Computed values

matlockite-type BaBrF (P4/nmm) | r²SCAN+rVV10 | elastic constant C$_{11}$ 74.4 GPa | elastic constant C$_{12}$ 27.9 GPa | elastic constant C$_{13}$ 35.9 GPa | elastic constant C$_{33}$ 58.0 GPa | elastic constant C$_{44}$ 22.0 GPa | elastic constant C$_{66}$ 27.6 GPa; vs observed: C11 = 71.3 GPa (sound velocities), C12 = 25 GPa (sound velocities), C13 = 34.3 GPa (sound velocities), C33 = 55.4 GPa (sound velocities), C44 = 20.9 GPa (sound velocities), C66 = 24.7 GPa (sound velocities)
Pd4CuSn (C2/m) | r2SCAN | elastic constant C$_{44}$ 55.2 GPa | elastic constant C$_{55}$ 29.5 GPa | elastic constant C$_{66}$ 60.8 GPa | elastic constant C$_{15}$ 21.1 GPa | elastic constant C$_{25}$ -26.1 GPa | elastic constant C$_{35}$ -1.6 GPa
B$_{12}$MgSi$_{2}$ (Pnma, no. 62) | r2SCAN | elastic constant C$_{44}$ 173 GPa | elastic constant C$_{55}$ 126 GPa | elastic constant C$_{66}$ 117 GPa
Fe$_{3}$NbO$_{24}$P$_{6}$V$_{2}$ (R3, no. 146) | r²SCAN+U | elastic constant C$_{15}$ -2.1 GPa
BiTiS3 (Pnma) | r²SCAN+rVV10 | elastic constant C$_{11}$ 60.8 GPa | elastic constant C$_{12}$ 26.3 GPa | elastic constant C$_{13}$ 31.5 GPa | elastic constant C$_{22}$ 113 GPa | elastic constant C$_{23}$ 20.8 GPa | elastic constant C$_{33}$ 82.0 GPa
Ba$_{2}$BiGaP (P2$_{1}$/m, no. 11) | r²SCAN+rVV10 | elastic constant C$_{46}$ -2.4 GPa
BNbW (Cmcm, no. 63) | r2SCAN | elastic constant C$_{11}$ 512 GPa | elastic constant C$_{12}$ 174 GPa | elastic constant C$_{13}$ 175 GPa | elastic constant C$_{22}$ 551 GPa | elastic constant C$_{23}$ 164 GPa | elastic constant C$_{33}$ 544 GPa
Mg$_{4}$Pd$_{2}$Sn$_{5}$ (P2/m, no. 10) | r2SCAN | elastic constant C$_{11}$ 90.4 GPa | elastic constant C$_{12}$ 46.7 GPa | elastic constant C$_{13}$ 51.5 GPa | elastic constant C$_{22}$ 70.3 GPa | elastic constant C$_{23}$ 51.8 GPa | elastic constant C$_{33}$ 88.4 GPa
AgPdSr$_{2}$ (P2$_{1}$/m, no. 11) | r2SCAN | elastic constant C$_{44}$ 22.8 GPa | elastic constant C$_{55}$ 16.5 GPa | elastic constant C$_{66}$ 23.8 GPa | elastic constant C$_{15}$ -0.9 GPa | elastic constant C$_{25}$ -0.3 GPa | elastic constant C$_{35}$ 0.7 GPa
alpha-CuNaO$_{4}$P | r²SCAN and HSE06 | elastic constant C$_{11}$ 131 GPa | elastic constant C$_{12}$ 27.2 GPa | elastic constant C$_{13}$ 41.3 GPa | elastic constant C$_{22}$ 51.9 GPa | elastic constant C$_{23}$ 24.0 GPa | elastic constant C$_{33}$ 146 GPa
beryllium diphosphide (P2$_{1}$/c, no. 14) | r2SCAN | elastic constant C$_{46}$ 4.4 GPa
BiCSc$_{2}$ (R$\bar{3}$m, no. 166) | r2SCAN | elastic constant C$_{11}$ 194 GPa | elastic constant C$_{12}$ 67.5 GPa | elastic constant C$_{13}$ 44.4 GPa | elastic constant C$_{33}$ 170 GPa | elastic constant C$_{44}$ 34.2 GPa | elastic constant C$_{14}$ 4.7 GPa
Ca3Al2N4 (Pnnm) | r2SCAN | elastic constant C$_{11}$ 141 GPa | elastic constant C$_{12}$ 73.1 GPa | elastic constant C$_{13}$ 51.9 GPa | elastic constant C$_{22}$ 281 GPa | elastic constant C$_{23}$ 51.2 GPa | elastic constant C$_{33}$ 295 GPa
O$_{4}$PtZn$_{2}$ (P4$_{3}$22, no. 95) | r2SCAN | elastic constant C$_{11}$ 259 GPa | elastic constant C$_{12}$ 131 GPa | elastic constant C$_{13}$ 148 GPa | elastic constant C$_{33}$ 243 GPa | elastic constant C$_{44}$ 68.6 GPa | elastic constant C$_{66}$ 50.5 GPa
AgGaGeO$_{4}$ (I$\bar{4}$, no. 82) | r2SCAN | elastic constant C$_{16}$ 1.4 GPa
Ba2CdS3 (Pnma) | r²SCAN+rVV10 | elastic constant C$_{44}$ 25.5 GPa | elastic constant C$_{55}$ 26.6 GPa | elastic constant C$_{66}$ 32.3 GPa
Al$_{3}$HfIr$_{2}$PdZr$_{2}$ (Amm2, no. 38) | r2SCAN | elastic constant C$_{44}$ 76.6 GPa | elastic constant C$_{55}$ 99.4 GPa | elastic constant C$_{66}$ 104 GPa
ZrCuIn (P63mc) | r2SCAN | elastic constant C$_{11}$ 200 GPa | elastic constant C$_{12}$ 86.1 GPa | elastic constant C$_{13}$ 65.3 GPa | elastic constant C$_{33}$ 153 GPa | elastic constant C$_{44}$ 80.0 GPa
CoPu$_{3}$ (Cmcm, no. 63) | r2SCAN | elastic constant C$_{44}$ 16.2 GPa | elastic constant C$_{55}$ 25.7 GPa | elastic constant C$_{66}$ 28.3 GPa
Ir$_{2}$PtRh (R3m, no. 160) | r2SCAN | elastic constant C$_{11}$ 578 GPa | elastic constant C$_{12}$ 215 GPa | elastic constant C$_{13}$ 189 GPa | elastic constant C$_{33}$ 559 GPa | elastic constant C$_{44}$ 137 GPa | elastic constant C$_{14}$ 29.0 GPa
MnFeGa2 (Pmmm) | r2SCAN | elastic constant C$_{44}$ 76.4 GPa | elastic constant C$_{55}$ 41.8 GPa | elastic constant C$_{66}$ 81.1 GPa
Au$_{2}$BiCa (Fm$\bar{3}$m, no. 225) | r2SCAN | elastic constant C$_{11}$ 75.1 GPa | elastic constant C$_{12}$ 70.0 GPa | elastic constant C$_{44}$ 23.9 GPa
AgCu$_{2}$La$_{2}$ (P4/mbm, no. 127) | r2SCAN | elastic constant C$_{11}$ 65.9 GPa | elastic constant C$_{12}$ 56.4 GPa | elastic constant C$_{13}$ 53.3 GPa | elastic constant C$_{33}$ 85.2 GPa | elastic constant C$_{44}$ 20.7 GPa | elastic constant C$_{66}$ 20.5 GPa
caesium trivanadate (P2$_{1}$/m, no. 11) | r2SCAN | elastic constant C$_{46}$ -0.5 GPa
Ba$_{2}$Cu$_{2}$Se$_{5}$Th (C2/m, no. 12) | r²SCAN+rVV10 | elastic constant C$_{11}$ 69.5 GPa | elastic constant C$_{12}$ 37.9 GPa | elastic constant C$_{13}$ 37.7 GPa | elastic constant C$_{22}$ 104 GPa | elastic constant C$_{23}$ 21.3 GPa | elastic constant C$_{33}$ 83.6 GPa
Cu2Sb2S5 (C2/m) | r²SCAN+rVV10 | elastic constant C$_{11}$ 32.5 GPa | elastic constant C$_{12}$ 23.0 GPa | elastic constant C$_{13}$ 22.9 GPa | elastic constant C$_{22}$ 84.2 GPa | elastic constant C$_{23}$ 51.6 GPa | elastic constant C$_{33}$ 95.8 GPa
HK$_{6}$Na$_{15}$Tl$_{18}$ (Pm$\bar{3}$, no. 200) | r2SCAN | elastic constant C$_{11}$ 34.7 GPa | elastic constant C$_{12}$ 9.6 GPa | elastic constant C$_{44}$ 13.1 GPa
AgSO4 (P-1) | r2SCAN | elastic constant C$_{24}$ -6.8 GPa | elastic constant C$_{25}$ -10.1 GPa | elastic constant C$_{26}$ 14.0 GPa | elastic constant C$_{34}$ -24.1 GPa | elastic constant C$_{35}$ -5.3 GPa | elastic constant C$_{36}$ 9.2 GPa
GaLaOS$_{2}$ (Pca2$_{1}$, no. 29) | r2SCAN | elastic constant C$_{11}$ 115 GPa | elastic constant C$_{12}$ 40.5 GPa | elastic constant C$_{13}$ 24.6 GPa | elastic constant C$_{22}$ 87.6 GPa | elastic constant C$_{23}$ 39.3 GPa | elastic constant C$_{33}$ 139 GPa
BaCsS$_{4}$V (Pnma, no. 62) | r²SCAN+rVV10 | elastic constant C$_{11}$ 37.0 GPa | elastic constant C$_{12}$ 11.7 GPa | elastic constant C$_{13}$ 25.3 GPa | elastic constant C$_{22}$ 52.7 GPa | elastic constant C$_{23}$ 16.0 GPa | elastic constant C$_{33}$ 47.7 GPa
C$_{12}$H$_{8}$MnN$_{6}$O$_{5}$ (P$\bar{1}$, no. 2) | r²SCAN+rVV10 | elastic constant C$_{44}$ 17.2 GPa | elastic constant C$_{55}$ 29.1 GPa | elastic constant C$_{66}$ 11.6 GPa | elastic constant C$_{14}$ 3.4 GPa | elastic constant C$_{15}$ 9.0 GPa | elastic constant C$_{16}$ -8.1 GPa
ordered PtSe$_{0.5}$S$_{1.5}$ (C2/m, no. 12) | r²SCAN+rVV10 | elastic constant C$_{11}$ 57.2 GPa | elastic constant C$_{12}$ 35.2 GPa | elastic constant C$_{13}$ 49.0 GPa | elastic constant C$_{22}$ 168 GPa | elastic constant C$_{23}$ 34.9 GPa | elastic constant C$_{33}$ 73.9 GPa